First-principles data

Formula, Space group, System, Theory, Result, experiment
PbSnMg2PAs3, P1, -, GGA-PBEsol, minimum optical phonon frequency ω_min at the Γ point (imaginary modes negative) 51.34 cm⁻¹, -
2H-WS2, -, -, r2SCAN+D3(BJ), "minimum optical phonon frequency ω_min at the Γ point (imaginary modes negative) 26.02 cm⁻¹; average lattice thermal conductivity at 300 K 137.0 W m-1 K-1; κ_lat ⊥ c at 300 K 203.8 W m-1 K-1; κ_L,c(300 K) 3.475 W m-1 K-1; lattice thermal conductivity (κ_xx + κ_yy + κ_zz)/3 at 300 K with one isotope per element 193.3 W m-1 K-1", "thermal conductivity 53 W/(m K) (bilayer), thermal conductivity 124 W/(m K) (in the basal plane, 295 K), thermal conductivity 1.7 W/(m K) (along c, 295 K)"
Ag2ZnGeTe4, I-4, -, vdW-DF-cx, minimum optical phonon frequency ω_min at the Γ point (imaginary modes negative) 29.15 cm⁻¹, -
Au4Pt, I4/m, -0.75% (100) biaxial strain, r²SCAN, minimum optical phonon frequency ω_min at the Γ point (imaginary modes negative) 75.03 cm⁻¹, -
IrMo2Ti, F-43m, -, GGA-PBEsol, minimum optical phonon frequency ω_min at the Γ point (imaginary modes negative) 128.1 cm⁻¹; e-ph coupling constant 0.754; conduction-electron mean free path at 300 K 2.470 nm, -
InSr2O3F, P4/nmm, fixed Ba2InO3F cell, SevenNet-0 (machine-learned potential), minimum optical phonon frequency ω_min at the Γ point (imaginary modes negative) -89.97 cm⁻¹, -
Ag2CaSe2, P-3m1, -, GGA-PBEsol, minimum optical phonon frequency ω_min at the Γ point (imaginary modes negative) 65.12 cm⁻¹, -
chalcostibite CuSbS2, Pnma, -1.6% uniaxial strain along [010], HSE, minimum optical phonon frequency ω_min at the Γ point (imaginary modes negative) 34.56 cm⁻¹, -
In2Pt, Fm-3m, -, GGA-PBEsol, minimum optical phonon frequency ω_min at the Γ point (imaginary modes negative) 143.2 cm⁻¹, -
Ga2In2PAs3, R3m, under 1 GPa, PET-OMAD-S (machine-learned potential), minimum optical phonon frequency ω_min at the Γ point (imaginary modes negative) 34.82 cm⁻¹, -
CoIrMoW, Pmmm, -1.2% (001) biaxial strain, r²SCAN, minimum optical phonon frequency ω_min at the Γ point (imaginary modes negative) 127.8 cm⁻¹, -
Ga2NiHf6, P-62m, -, HSE, minimum optical phonon frequency ω_min at the Γ point (imaginary modes negative) 91.81 cm⁻¹, -